{"formula": "AlB2-type vanadium diboride", "sg": "#191", "case": "+1.5% strain applied along the [11-20] axis", "xc": "r2SCAN", "density of states within about 0.2 eV of the Fermi energy [states/eV per atom]": 0.383, "Fermi-surface average of v_F [10⁵ m/s]": 5.077, "directionally averaged bare plasma frequency [eV]": 6.141, "⟨ρλ⟩ (orientational average) [10⁻¹⁶ Ω m²]": 7.236, "strain energy E_s [meV per atom]": 3.536, "uniaxial stress (tension positive) [GPa]": 9.671}
{"formula": "NiAs-type PtSn", "sg": "P63/mmc", "xc": "PBEsol", "density of states within about 0.2 eV of the Fermi energy [states/eV per atom]": 0.366, "Fermi-surface average of v_F [10⁵ m/s]": 9.672, "modulus of rigidity (Hill average) [GPa]": 47.68, "VRH-averaged elastic modulus E [GPa]": 129.1, "elastic stiffness coefficient c11 [GPa]": 186.5, "elastic stiffness coefficient c12 [GPa]": 136.3}
{"formula": "rhombohedral Ga2Li3", "sg": "#166", "xc": "PBEsol", "density of states within about 0.2 eV of the Fermi energy [states/eV per atom]": 0.184, "directionally averaged bare plasma frequency [eV]": 5.658, "basal-plane Drude plasma energy ħω_p [eV]": 5.863, "c-axis Drude plasma frequency [eV]": 5.225, "⟨ρλ⟩ (orientational average) [10⁻¹⁶ Ω m²]": 15.31, "ρλ figure of merit for basal-plane transport [10⁻¹⁶ Ω m²]": 14.27}
{"formula": "TiO", "sg": "P-6m2", "xc": "PW91", "remark": "doubtful", "density of states within about 0.2 eV of the Fermi energy [states/eV per atom]": 0.034}
{"formula": "tetragonal Ru2BaP2", "sg": "#139", "xc": "PBEsol", "density of states within about 0.2 eV of the Fermi energy [states/eV per atom]": 0.323, "directionally averaged bare plasma frequency [eV]": 3.382, "basal-plane Drude plasma energy ħω_p [eV]": 3.600, "c-axis Drude plasma frequency [eV]": 2.899, "⟨ρλ⟩ (orientational average) [10⁻¹⁶ Ω m²]": 22.89, "ρλ figure of merit for basal-plane transport [10⁻¹⁶ Ω m²]": 20.92}
{"formula": "C15 Au2Na", "xc": "PBEsol", "density of states within about 0.2 eV of the Fermi energy [states/eV per atom]": 0.228, "directionally averaged bare plasma frequency [eV]": 5.628, "⟨ρλ⟩ (orientational average) [10⁻¹⁶ Ω m²]": 15.48}
{"formula": "hcp Pt", "sg": "P63/mmc", "case": "(11-20) surface, 6.9 Å film", "xc": "PBE", "density of states within about 0.2 eV of the Fermi energy [states/eV per atom]": 1.727}
{"formula": "B2 RuTi", "case": "+0.5% biaxial strain parallel to (001)", "xc": "PBEsol", "density of states within about 0.2 eV of the Fermi energy [states/eV per atom]": 0.268, "Fermi-surface average of v_F [10⁵ m/s]": 6.578, "directionally averaged bare plasma frequency [eV]": 4.913, "basal-plane Drude plasma energy ħω_p [eV]": 4.922, "c-axis Drude plasma frequency [eV]": 4.896, "⟨ρλ⟩ (orientational average) [10⁻¹⁶ Ω m²]": 14.75}
{"formula": "D022 vanadium trialuminide", "case": "-0.8% strain applied along the [110] axis", "xc": "LDA", "remark": "doubtful", "density of states within about 0.2 eV of the Fermi energy [states/eV per atom]": 0.210}
{"formula": "hexagonal ZrNbN2", "sg": "#187", "xc": "PBE", "density of states within about 0.2 eV of the Fermi energy [states/eV per atom]": 0.391}
{"formula": "rhombohedral AsAlNSb", "sg": "#160", "case": "in the InAlNSb lattice", "xc": "r2SCAN+SOC", "density of states within about 0.2 eV of the Fermi energy [states/eV per atom]": 0.425}
{"formula": "rhombohedral antimony", "xc": "PBE+D3(BJ)", "remark": "doubtful", "density of states within about 0.2 eV of the Fermi energy [states/eV per atom]": 0.091}
{"formula": "hexagonal Lu (lutetium)", "sg": "#194", "case": "+1% biaxial strain parallel to (0001)", "xc": "PBE", "density of states within about 0.2 eV of the Fermi energy [states/eV per atom]": 1.716, "Fermi-surface average of v_F [10⁵ m/s]": 2.947, "strain energy E_s [meV per atom]": 1.848, "mean biaxial stress (tension positive) [GPa]": 1.031}
{"formula": "trigonal WGeC2", "sg": "#156", "xc": "r2SCAN+SOC", "density of states within about 0.2 eV of the Fermi energy [states/eV per atom]": 0.224, "Fermi-surface average of v_F [10⁵ m/s]": 5.474}
{"formula": "hexagonal Mo3HfN4", "sg": "#187", "xc": "LDA", "density of states within about 0.2 eV of the Fermi energy [states/eV per atom]": 0.507}
{"formula": "tetragonal Al3RuPtRh", "sg": "#99", "xc": "PW91", "density of states within about 0.2 eV of the Fermi energy [states/eV per atom]": 0.223}
{"formula": "tetragonal In (indium)", "sg": "#139", "case": "(110) biaxial strain, ε_∥ = +1.5%, ε_⊥ = 0", "xc": "PBE", "density of states within about 0.2 eV of the Fermi energy [states/eV per atom]": 0.452, "Fermi-surface average of v_F [10⁵ m/s]": 14.86, "directionally averaged bare plasma frequency [eV]": 10.42, "⟨ρλ⟩ (orientational average) [10⁻¹⁶ Ω m²]": 7.229, "mean biaxial stress (tension positive) [GPa]": 1.112, "observed": "unstrained In (I4/mmm): plasma energy = 10.9 eV (unrestricted Drude plus two-Lorentz fit)"}
{"formula": "tetragonal Ti2CuRu", "sg": "#123", "case": "in the RuCuAl2 lattice", "xc": "PBE+D2", "density of states within about 0.2 eV of the Fermi energy [states/eV per atom]": 0.881, "Fermi-surface average of v_F [10⁵ m/s]": 2.805}
{"formula": "orthorhombic ZrHf3N4", "sg": "#65", "xc": "r2SCAN", "density of states within about 0.2 eV of the Fermi energy [states/eV per atom]": 0.314}
{"formula": "cubic AuLi3", "sg": "#225", "case": "-1.5% strain applied along the [001] axis", "xc": "PBEsol", "density of states within about 0.2 eV of the Fermi energy [states/eV per atom]": 0.326, "Fermi-surface average of v_F [10⁵ m/s]": 7.296, "directionally averaged bare plasma frequency [eV]": 5.957, "basal-plane Drude plasma energy ħω_p [eV]": 5.987, "c-axis Drude plasma frequency [eV]": 5.899, "strain energy E_s [meV per atom]": 0.111}
{"formula": "HfZrN2", "sg": "C2/m", "case": "(010) surface, 6.5 Å film", "xc": "r2SCAN", "density of states within about 0.2 eV of the Fermi energy [states/eV per atom]": 0.426}
{"formula": "CoNi2Si6", "sg": "I4/mmm", "case": "(100) surface, 3.8 Å film", "xc": "PBE", "density of states within about 0.2 eV of the Fermi energy [states/eV per atom]": 0.424}
{"formula": "NiAs-type ScTe", "sg": "P63/mmc", "xc": "r2SCAN", "density of states within about 0.2 eV of the Fermi energy [states/eV per atom]": 0.745, "Fermi-surface average of v_F [10⁵ m/s]": 3.017, "modulus of rigidity (Hill average) [GPa]": 37.56, "VRH-averaged elastic modulus E [GPa]": 94.99, "elastic stiffness coefficient c11 [GPa]": 97.58, "elastic stiffness coefficient c12 [GPa]": 35.24}
{"formula": "tetragonal WTaTiC3", "sg": "#107", "xc": "r2SCAN+SOC", "density of states within about 0.2 eV of the Fermi energy [states/eV per atom]": 0.292, "directionally averaged bare plasma frequency [eV]": 6.200, "basal-plane Drude plasma energy ħω_p [eV]": 7.081, "c-axis Drude plasma frequency [eV]": 3.881, "⟨ρλ⟩ (orientational average) [10⁻¹⁶ Ω m²]": 9.421, "ρλ figure of merit for basal-plane transport [10⁻¹⁶ Ω m²]": 7.387}